r2SCAN gives B2Al5P7 (space group R3m) a formation energy of -0.44 eV/atom. r2SCAN+rVV10 predicts that InGeSb (space group P3) has an energy above competing phases of 49 meV/atom. r2SCAN+rVV10 with HSE06 band edges gives a R-3m CaCN2(11-20)/P4mm BaTiO3(110) heterostructure a valence offset (film less substrate) of 1.09 eV and a conduction offset (film less substrate) of 2.66 eV. HSE06 gives pyrite PtN2 a lattice constant a of 4.783 Å. Experiment gives PtN2 (Pa-3) a = 4.804 Å (synchrotron X-ray diffraction). r2SCAN with HSE06 band edges predicts that an O interstitial (O_i) in monoclinic Cd3(AsO4)2 (space group P21/c) (in the growth that favours it most) has a formation energy with Fermi level in mid gap of 2.55 eV. r2SCAN gives Hf4SbAs2P (space group P-6m2) a unscreened plasma energy of free electrons of 2.67 eV, a least unscreened plasma energy over polarisations of 1.96 eV, a lowest plasmon of 19.08 eV, a plasmonic quality −ε1/ε2 at 633 nm of 0.27, a sunlight absorbed by an opaque piece of 44 % and a daylight through a 10 nm film of 30 %. r2SCAN predicts that Ba2SrWO6 (space group P21/c) has a bulk modulus of 113 GPa. mBEEF predicts that CaCd2SbBr3 (space group P4/mmm) (remark: doubtful: the cell and its end members may not have kept one structure) has an energy of mixing from Ca3SbBr3 and Cd3SbBr3 in the Pm-3m structure of -29.51 meV/atom. HSE06 + SOC gives electrons as charge carriers in tetragonal MgCdGe2As4 (space group I-4) a highest power factor over relaxation time (with a coefficient of at least 100 microvolt per K, 300 K) of 1.1 ×10¹⁰ W/(m K² s). r2SCAN+rVV10 gives tetragonal Rb2TcBr4Cl2 (space group I4/mmm) a formation energy of -1.46 eV/atom. r2SCAN+rVV10 with HSE06 band edges predicts that Al incorporated on the Zn sublattice (Al_Zn) in leiteite (ZnAs2O4) (in the growth that favours it most) has a formation energy with Fermi level in mid gap of 0.90 eV. PBEsol gives the (110) surface of tetragonal Zr2Au3 (space group P4/nmm) a surface energy of 1.45 J/m2. r2SCAN+rVV10 gives orthorhombic Sn3Sb (space group C222) a plasma frequency of 8.46 eV, a rms Fermi velocity of 12.7 ×10⁵ m/s, a resistivity times mean free path of 9.13 ×10⁻¹⁶ Ω m², a lowest plasma frequency of 8.03 eV, a highest plasma frequency of 8.71 eV and a resistivity times mean free path along best axis of 8.80 ×10⁻¹⁶ Ω m². r2SCAN with the gap of HSE06, with independent particles gives monoclinic HgAuSeF (space group P21/m) a highest principal refractive index at 1550 nm of 2.79. r2SCAN gives tetragonal MgPdAg2 (space group P4/mmm) a volume of 16.4 Å³/atom. r2SCAN+D3(BJ) gives monoclinic W2MoS4Te2 (space group Cm) (-1% uniaxial strain along [010]) a mean electron effective mass of 0.64 m_e. PBEsol gives tetragonal ordered HgSe0.5S0.5 (space group P-4m2) (1 + 1 superlattice) a density of 7.809 g/cm³, a mean distance to the nearest neighbour of 2.585 Å, a lattice constant a of 4.253 Å, a lattice constant c of 6.021 Å, a mean distance from Se to its 4 nearest neighbours of 2.649 Å and a mean distance from S to its 4 nearest neighbours of 2.563 Å. r2SCAN+rVV10 gives tetragonal InBi2 (space group I4/mmm) a quadrupole coupling size (Bi) of 179 MHz and a highest NQR line (Bi) of 29.8 MHz. r2SCAN + SOC predicts that electrons as charge carriers in orthorhombic GeTe (space group Pnma) (remark: The undoped crystal's own electrons and holes change the coefficient by 10 μV/K or more up to 10¹⁹ per cm³ at 600 K and up to 10¹⁹ at 900 K, and the second set's often at heavier doping and lower temperature too. Those values hang on the gap, and on giving electrons and holes the same relaxation time. r2SCAN usually makes a gap too narrow. HSE06 gives these bands a gap of 0.48 eV) has a Seebeck coefficient at 900 K (doping 1e+18 per cm³) of -65 μV/K, a Seebeck coefficient at 900 K (doping 1e+19 per cm³) of -147 μV/K, a Seebeck coefficient at 900 K (doping 1e+20 per cm³) of -190 μV/K and a Seebeck coefficient at 900 K (doping 1e+21 per cm³) of -82 μV/K. r2SCAN+rVV10 predicts that Pnma GeSe(100) on Pbcn MgTe2O5(010) has a work of separation of 0.365 J/m², a shortest distance across of 2.65 Å and an interface dipole of 0.0732 eV. r2SCAN gives NbPt6Ag (space group P4/mmm) a nearest neighbours (Nb–Pt) of 2.76 Å, a nearest neighbours (Pt–Pt) of 2.76 Å and a nearest neighbours (Pt–Ag) of 2.82 Å. r2SCAN predicts that tetragonal Ca2Ag4InGa3 (space group P-4m2) has a states at the Fermi level per eV per atom of its element (Ca 3d) of 0.46, a states at the Fermi level per eV per atom of its element (Ag 4d) of 0.074, a states at the Fermi level per eV per atom of its element (In 5s) of 0.065, a states at the Fermi level per eV per atom of its element (In 5p) of 0.44, a states at the Fermi level per eV per atom of its element (Ga 4s) of 0.054 and a states at the Fermi level per eV per atom of its element (Ga 4p) of 0.71. r2SCAN predicts that tetragonal Ni9SiSb2 (space group P4/mmm) has a plasma frequency of 3.22 eV, a rms Fermi velocity of 2.75 ×10⁵ m/s, a resistivity times mean free path of 14.2 ×10⁻¹⁶ Ω m², a lowest plasma frequency of 2.77 eV, a highest plasma frequency of 3.42 eV and a resistivity times mean free path along best axis of 12.2 ×10⁻¹⁶ Ω m². r2SCAN+U predicts that cubic CaMnO2 (space group Fd-3m) has a distance to the next valence band of its spin of 0.00 eV.